Computed values

Formula  Symmetry  Case  Theory  Remark  Result  experimental value
TiSb2 (titanium antimonide)  No. 140  +1.5% (001) biaxial strain  DFT (PBEsol)  doubtful  average DOS within approximately ±0.2 eV of the Fermi level 0.292 states/eV per atom  -
orthorhombic OsB2  -  -  DFT (PBEsol)  -  average DOS within approximately ±0.2 eV of the Fermi level 0.204 states/eV per atom; direction-averaged Drude plasma frequency 4.575 eV; ⟨ρλ⟩ (orientational average) 15.09 10⁻¹⁶ Ω m²  -
fcc Ca  -  shear strain of +4.5% between the [001] and [110] directions  r2SCAN meta-GGA  -  average DOS within approximately ±0.2 eV of the Fermi level 1.144 states/eV per atom; direction-averaged Drude plasma frequency 4.665 eV; ⟨ρλ⟩ (orientational average) 12.52 10⁻¹⁶ Ω m²; strain-induced change in total energy 4.970 meV atom⁻¹; shear component of the stress tensor 0.780 GPa  -
collapsed tetragonal Fe2CaAs2(101) surface  No. 139  7.3 Å thick  DFT (PBE)  doubtful  average DOS within approximately ±0.2 eV of the Fermi level 1.275 states/eV per atom  -
Ca2N  R-3m  -  DFT (PBE)  -  average DOS within approximately ±0.2 eV of the Fermi level 0.288 states/eV per atom; average electron speed at the Fermi level 4.825 10⁵ m/s; direction-averaged Drude plasma frequency 2.747 eV; Drude ħω_p (ab-plane component) 3.298 eV; intraband plasma frequency ω_p (E ∥ c) 0.938 eV; ⟨ρλ⟩ (orientational average) 31.88 10⁻¹⁶ Ω m²  plasma energy = 2.78 eV (Drude-Lorentz fit to reflectivity)
AuCuV2Se4 (gold copper vanadium selenide)  No. 187  under an applied pressure of 15 GPa  r2SCAN meta-GGA  -  average DOS within approximately ±0.2 eV of the Fermi level 0.370 states/eV per atom  -
NbHf2C2N  No. 107  -  TPSS  -  average DOS within approximately ±0.2 eV of the Fermi level 0.283 states/eV per atom  -
intermetallic Ni2RuCuAl2  No. 115  -  DFT (PBE)  -  average DOS within approximately ±0.2 eV of the Fermi level 0.849 states/eV per atom  -
TaS2 (tantalum sulfide)  -  two-dimensional (2D) nanosheet  LDA (VWN)  -  average DOS within approximately ±0.2 eV of the Fermi level 0.753 states/eV per atom  -
AlZrC2 (aluminum zirconium carbide)  No. 166  cell parameters taken from HfZrC2  DFT (PBEsol)  -  average DOS within approximately ±0.2 eV of the Fermi level 0.567 states/eV per atom; average electron speed at the Fermi level 4.428 10⁵ m/s; direction-averaged Drude plasma frequency 5.351 eV; Drude ħω_p (ab-plane component) 5.686 eV; intraband plasma frequency ω_p (E ∥ c) 4.609 eV; ⟨ρλ⟩ (orientational average) 8.841 10⁻¹⁶ Ω m²  -
L12 Ir3Zr  -  -  r2SCAN meta-GGA  -  average DOS within approximately ±0.2 eV of the Fermi level 0.631 states/eV per atom; average electron speed at the Fermi level 5.380 10⁵ m/s  -
HfMoN (hafnium molybdenum nitride)  No. 156  -  WC  -  average DOS within approximately ±0.2 eV of the Fermi level 0.305 states/eV per atom; average electron speed at the Fermi level 5.800 10⁵ m/s  -
intermetallic InCu2Sn  No. 187  cell parameters taken from AgCu2Sn  r2SCAN meta-GGA  -  average DOS within approximately ±0.2 eV of the Fermi level 0.334 states/eV per atom; average electron speed at the Fermi level 11.18 10⁵ m/s  -
intermetallic Au2PdIn  No. 156  -  r2SCAN meta-GGA  -  average DOS within approximately ±0.2 eV of the Fermi level 0.343 states/eV per atom  -
AlB2-type TaB2  -  under an applied pressure of 6 GPa  DFT (PBE)  -  average DOS within approximately ±0.2 eV of the Fermi level 0.344 states/eV per atom; average electron speed at the Fermi level 8.666 10⁵ m/s  -
CaMnSi (calcium manganese silicide)  No. 129  (100) slab, 7.9 Å thick  DFT (PBE)  -  average DOS within approximately ±0.2 eV of the Fermi level 0.582 states/eV per atom; spin polarization around the Fermi energy 6.52 %; maximum atom-resolved spin moment 2.530 Bohr magnetons  -
AgCNi3  No. 221  cell parameters taken from MgCNi3  DFT (PBEsol)  -  average DOS within approximately ±0.2 eV of the Fermi level 0.911 states/eV per atom; spin polarization around the Fermi energy 9.98 %; maximum atom-resolved spin moment 0.151 Bohr magnetons  -
Pt2Si  I4/mmm  -  DFT (PBEsol)  -  average DOS within approximately ±0.2 eV of the Fermi level 0.248 states/eV per atom; average electron speed at the Fermi level 10.52 10⁵ m/s; direction-averaged Drude plasma frequency 7.226 eV; Drude ħω_p (ab-plane component) 6.030 eV; intraband plasma frequency ω_p (E ∥ c) 9.161 eV; ⟨ρλ⟩ (orientational average) 10.92 10⁻¹⁶ Ω m²  -
HfNbO4  P-4m2  +3.6% uniaxial strain along [001]  DFT (PBEsol)  -  average DOS within approximately ±0.2 eV of the Fermi level 0.655 states/eV per atom; strain-induced change in total energy 10.89 meV atom⁻¹; uniaxial normal stress (compression negative) 9.125 GPa  -
ScC2 (scandium carbide)  No. 191  -  revPBE  -  average DOS within approximately ±0.2 eV of the Fermi level 0.352 states/eV per atom; average electron speed at the Fermi level 6.320 10⁵ m/s  -
LuReNiAl  F-43m  +3.6% biaxial strain in the (001) plane  r2SCAN meta-GGA  -  average DOS within approximately ±0.2 eV of the Fermi level 0.790 states/eV per atom  -
rock-salt ScS  Fm-3m  -  revPBE  -  average DOS within approximately ±0.2 eV of the Fermi level 0.503 states/eV per atom; average electron speed at the Fermi level 7.577 10⁵ m/s  -
Mo  Im-3m  -0.8% biaxial strain in the (001) plane  PW91  -  average DOS within approximately ±0.2 eV of the Fermi level 0.645 states/eV per atom; average electron speed at the Fermi level 7.797 10⁵ m/s; direction-averaged Drude plasma frequency 8.692 eV; Drude ħω_p (ab-plane component) 8.695 eV; intraband plasma frequency ω_p (E ∥ c) 8.687 eV; ⟨ρλ⟩ (orientational average) 5.925 10⁻¹⁶ Ω m²  Mo (Im-3m): product of resistivity and mean free path = 7.7 10⁻¹⁶ Ω m² (film, 295 K, by Fuchs' model, Fuchs-Sondheimer fit of resistivity against thickness); unstrained Mo (Im-3m): plasma energy = 7.5 eV, plasma energy = 7.46 eV (Drude fit by eye to infrared optical constants), plasma energy = 7.46 eV (by Drude fit to optical constants)
intermetallic Ru2CuAl  No. 119  cell parameters taken from Ag2CuAl  DFT-LDA  -  average DOS within approximately ±0.2 eV of the Fermi level 1.010 states/eV per atom; average electron speed at the Fermi level 2.347 10⁵ m/s  -
hcp Cd  -  -  DFT (PBEsol)  -  average DOS within approximately ±0.2 eV of the Fermi level 0.337 states/eV per atom; direction-averaged Drude plasma frequency 8.078 eV; Drude ħω_p (ab-plane component) 7.907 eV; intraband plasma frequency ω_p (E ∥ c) 8.409 eV; ⟨ρλ⟩ (orientational average) 10.63 10⁻¹⁶ Ω m²; in-plane ρλ product 10.63 10⁻¹⁶ Ω m²  -
CaPd2P2  I4/mmm  -  optB88-vdW  -  average DOS within approximately ±0.2 eV of the Fermi level 0.380 states/eV per atom  -
ordered Hf0.5Ti0.5Si  No. 31  -  r2SCAN meta-GGA  -  average DOS within approximately ±0.2 eV of the Fermi level 0.237 states/eV per atom  -
RuB2 (ruthenium boride)  No. 70  -  DFT (PBE)  doubtful  average DOS within approximately ±0.2 eV of the Fermi level 0.093 states/eV per atom  -
L21 AlPd2Sc  -  -  DFT-LDA  -  average DOS within approximately ±0.2 eV of the Fermi level 0.467 states/eV per atom; average electron speed at the Fermi level 6.356 10⁵ m/s  -
3C-Ag  -  shear strain of +1.5% between the [001] and [110] directions  PBE+SOC  doubtful  average DOS within approximately ±0.2 eV of the Fermi level 0.271 states/eV per atom; strain-induced change in total energy 0.241 meV atom⁻¹  -
intermetallic GaIn2  No. 225  cell parameters taken from PtIn2  r2SCAN meta-GGA  -  average DOS within approximately ±0.2 eV of the Fermi level 0.406 states/eV per atom; direction-averaged Drude plasma frequency 9.390 eV; ⟨ρλ⟩ (orientational average) 7.824 10⁻¹⁶ Ω m²  -
Be  No. 194  under an applied pressure of 3 GPa  r2SCAN+D4  -  average DOS within approximately ±0.2 eV of the Fermi level 0.055 states/eV per atom  -